Computed values

formula	symmetry	method	remark	result	experiment
BaMoO3	C2/c	r²SCAN+U	-	largest atomic moment 1.03 μB; magnetisation 0.00 T; lead of parallel spins over the best other order -135 meV per magnetic atom	-
Zr2CrAg3	Cm	PBE	-	largest atomic moment 3.61 μB; magnetisation 0.00 T; size of the spin polarisation at Fermi level 0.0 %; lead of parallel spins over the best other order -386 meV per magnetic atom	-
NpPt	Cmcm	r2SCAN	-	largest atomic moment 3.62 μB; magnetisation 0.00 T; size of the spin polarisation at Fermi level 0.0 %; lead of parallel spins over the best other order -14 meV per magnetic atom	-
CdCl2-type NiBr2	R-3m	r²SCAN+rVV10	-	largest atomic moment 1.53 μB; magnetisation 0.00 T; lead of parallel spins over the best other order -1.8 meV per magnetic atom	ordered moment 2 μB (for Ni)
CsNiPdF5	Imma	r²SCAN+rVV10	-	largest atomic moment 1.69 μB; magnetisation 0.00 T; lead of parallel spins over the best other order -11 meV per magnetic atom	-
GdYIr3Ga	R3m	r2SCAN	the magnetic order is undecided	largest atomic moment 7.06 μB; magnetisation 0.77 T; size of the spin polarisation at Fermi level 5 %; lead of parallel spins over the best other order 2 meV per magnetic atom	-
LuTaC	P3m1	r²SCAN+rVV10	-	largest atomic moment 0.05 μB; magnetisation 0.09 T; size of the spin polarisation at Fermi level 71 %; lead of parallel spins over the best other order 11.8 meV per magnetic atom	-
Y2MgVO6	P2_1/c	r²SCAN+U	-	largest atomic moment 0.79 μB; magnetisation 0.11 T; lead of parallel spins over the best other order 1 meV per magnetic atom	-
LiCa2FeN2	I-42m	r2SCAN	-	largest atomic moment 2.45 μB; magnetisation 0.00 T; lead of parallel spins over the best other order -2 meV per magnetic atom	-
CuPdO2	I4_122	r2SCAN	-	largest atomic moment 0.59 μB; magnetisation 0.00 T; lead of parallel spins over the best other order -36 meV per magnetic atom	-
MnOs	Pm-3m	r2SCAN	-	largest atomic moment 3.26 μB; magnetisation 1.31 T; size of the spin polarisation at Fermi level 81 %; lead of parallel spins over the best other order 74 meV per magnetic atom	-
Rb4Fe3Cl12	I4/mmm	r²SCAN+U+rVV10	-	largest atomic moment 3.97 μB; magnetisation 0.00 T; lead of parallel spins over the best other order -153 meV per magnetic atom	-
VAu4	I4/m	r2SCAN	-	largest atomic moment 2.39 μB; magnetisation 0.00 T; size of the spin polarisation at Fermi level 0.0 %; lead of parallel spins over the best other order -98 meV per magnetic atom	ordered moment 1 μB (for V, pulsed-field magnetization), saturation moment per atom 0.184 μB (Ni4Mo type)
KCaCo4As4	P4/mmm	r2SCAN	-	largest atomic moment 0.94 μB; magnetisation 0.00 T; size of the spin polarisation at Fermi level 0.0 %; lead of parallel spins over the best other order -26 meV per magnetic atom	-
Cs3CoFeO5	P3m1	r²SCAN+rVV10	-	largest atomic moment 3.21 μB; magnetisation 0.00 T; lead of parallel spins over the best other order -566.9 meV per magnetic atom	-
CuMn2ScSe4	P4_2/nmc	PBE	-	largest atomic moment 3.71 μB; magnetisation 0.00 T; lead of parallel spins over the best other order -614 meV per magnetic atom	-
CsHgFeF6	F-43m	r²SCAN+U	-	largest atomic moment 4.08 μB; magnetisation 0.00 T; lead of parallel spins over the best other order -17 meV per magnetic atom	-
Ca2FeAlO5	P1	r2SCAN	-	largest atomic moment 3.84 μB; magnetisation 0.00 T; lead of parallel spins over the best other order -71.7 meV per magnetic atom	-
tetragonal Sr2NiWO6	-	r²SCAN+U	-	largest atomic moment 1.71 μB; magnetisation 0.00 T; lead of parallel spins over the best other order -13 meV per magnetic atom	ordered moment 1.9 μB (tetragonal B-site ordered double perovskite, for Ni, 1.5 K, neutron powder diffraction)
U3WO9(OH)3	R3	r²SCAN+U	-	largest atomic moment 0.88 μB; magnetisation 0.00 T; lead of parallel spins over the best other order -3.8 meV per magnetic atom	-
CrVTeBr3	Ima2	r²SCAN+U+rVV10	-	largest atomic moment 3.37 μB; magnetisation 0.44 T; size of the spin polarisation at Fermi level 100 %; lead of parallel spins over the best other order 9.8 meV per magnetic atom	-
PbV3O6(PO4)	P2_1/c	r²SCAN+U	the magnetic order is undecided	largest atomic moment 0.71 μB; magnetisation 0.12 T	-
Li2GeVO5	P4/nmm	r2SCAN	the magnetic order is undecided	largest atomic moment 0.70 μB; magnetisation 0.00 T; lead of parallel spins over the best other order 0.0 meV per magnetic atom	-
Ru2MnSb	Fm-3m	r2SCAN	-	largest atomic moment 3.85 μB; magnetisation 0.00 T; size of the spin polarisation at Fermi level 0.0 %; lead of parallel spins over the best other order -13 meV per magnetic atom	ordered moment 4.4 μB (for Mn, neutron diffraction)
CeFeNi4	Cmmm	r2SCAN	-	largest atomic moment 2.91 μB; magnetisation 0.49 T; size of the spin polarisation at Fermi level 56 %	CeFeNi4 (alloy, P6/mmm): saturation moment per atom 0.55 μB (4 K, magnetometry up to 21 kOe)
double perovskite Ca2MnReO6	-	r2SCAN	-	largest atomic moment 3.93 μB; magnetisation 0.00 T; lead of parallel spins over the best other order -22 meV per magnetic atom	ordered moment 4.35 μB (monoclinic double perovskite, for Mn, 2 K, neutron powder diffraction)
NiSn(BO3)2	R-3	r²SCAN+U	the magnetic order is undecided	largest atomic moment 1.74 μB; magnetisation 0.25 T; lead of parallel spins over the best other order 0.0 meV per magnetic atom	-
Co2VO5	Cc	r2SCAN	-	largest atomic moment 2.38 μB; magnetisation 0.00 T; lead of parallel spins over the best other order -40 meV per magnetic atom	-
Zr3Fe8Si	R-3m	r2SCAN	-	largest atomic moment 2.67 μB; magnetisation 0.00 T; size of the spin polarisation at Fermi level 0.0 %; lead of parallel spins over the best other order -7 meV per magnetic atom	-
Ti2O3	I2_13	r²SCAN+U+rVV10	-	largest atomic moment 0.74 μB; magnetisation 0.43 T; lead of parallel spins over the best other order 6.5 meV per magnetic atom	-
CrZnSbTe	P63mc	r2SCAN	the magnetic order is undecided	largest atomic moment 3.29 μB; magnetisation 0.36 T; size of the spin polarisation at Fermi level 73 %; lead of parallel spins over the best other order 2.2 meV per magnetic atom	-
Co2Mn2O5(OH)3	Pm	r²SCAN+rVV10	-	largest atomic moment 3.18 μB; magnetisation 0.00 T; lead of parallel spins over the best other order -44 meV per magnetic atom	-